DFT results

With r2SCAN+U, we obtain for Li<sub>2</sub>CrCl<sub>4</sub> [C2/m, #12] an elastic constant (C11) of 38.5 GPa, an elastic constant (C12) of 16.8 GPa, an elastic constant (C13) of 10.1 GPa, an elastic constant (C22) of 51.3 GPa, an elastic constant (C23) of 16.9 GPa and an elastic constant (C33) of 48.3 GPa.
Calculations on Hf3SSe3Te2 [Cm] with HSE06+D3(BJ) yield a calculated band gap of 0.44 eV.
With r2SCAN+rVV10, we obtain for rhombohedral RbTbTe2 [R-3m, No. 166] a distance to the next valence band of 0.00 eV.
In experiments on Fe3Ge (Pm-3m), the ordered moment is 2.2 μB (for Fe, by magnetisation measurements). Calculations on D03 Fe<sub>3</sub>Ge with v2-sregTM yield a density of states within about 0.4 eV of the Fermi level of 0.877 states/eV per atom, a spin polarisation near the Fermi level of -33.74 % and a largest spin moment on one atom of 2.502 μB.
With r2SCAN, we obtain for Pd<sub>8</sub>Sn<sub>2</sub>Sb [C2/m, #12] a resistivity times mean free path along worst axis of 16.3 ×10⁻¹⁶ Ω m².
Calculations on LaSn [Cmmm, #65] with r2SCAN yield a states at the Fermi level per eV per atom of its element (La 5d) of 0.60, a states at the Fermi level per eV per atom of its element (La 4f) of 0.10, a states at the Fermi level per eV per atom of its element (Sn 5s) of 0.043 and a states at the Fermi level per eV per atom of its element (Sn 5p) of 0.25.
With r2SCAN, we obtain for Sm3Ru2Ge2 [Pbcm] a plasma frequency of 1.90 eV, a rms Fermi velocity of 2.99 ×10⁵ m/s, a resistivity times mean free path of 43.9 ×10⁻¹⁶ Ω m², a lowest plasma frequency of 1.26 eV, a highest plasma frequency of 2.69 eV and a resistivity times mean free path along best axis of 24.0 ×10⁻¹⁶ Ω m².
With r2SCAN+U shifted to the HSE06 gap, we obtain for rhombohedral TlIn2UI6 [R3, No. 146] a refractive index at long wavelengths of 2.15, an electronic permittivity of 4.60, a refractive index at 589 nm of 2.29, a birefringence at long wavelengths of 0.035, a birefringence at 589 nm of 0.047 and a Abbe number of 8.9.
Calculations on Ho3Al2 [P42/mnm] with r2SCAN yield an energy of formation of -0.39 eV per atom.
With r2SCAN, we obtain for Y<sub>3</sub>V<sub>2</sub>N<sub>6</sub> [I4/mmm, #139] an electrons per atom (filled shells, Y 4d) of 1.4, a band centre from the Fermi level (filled shells, Y 4d) of -4.18 eV, an electrons per atom (filled shells, V 3d) of 3.2, a band centre from the Fermi level (filled shells, V 3d) of -4.71 eV, an electrons per atom (filled shells, N 2p) of 4.1 and a band centre from the Fermi level (filled shells, N 2p) of -4.21 eV.
Calculations on AlAsSe3 [Cmc21] with HSE06 yield a calculated least direct gap of 1.93 eV and a calculated band gap with spin-orbit coupling of 1.38 eV.
With r2SCAN, we obtain for ZrIr<sub>3</sub>B<sub>4</sub> [P6<sub>3</sub>/m, #176] an interband ε2 (3 eV) of 18 and an interband ε2 (5 eV) of 12.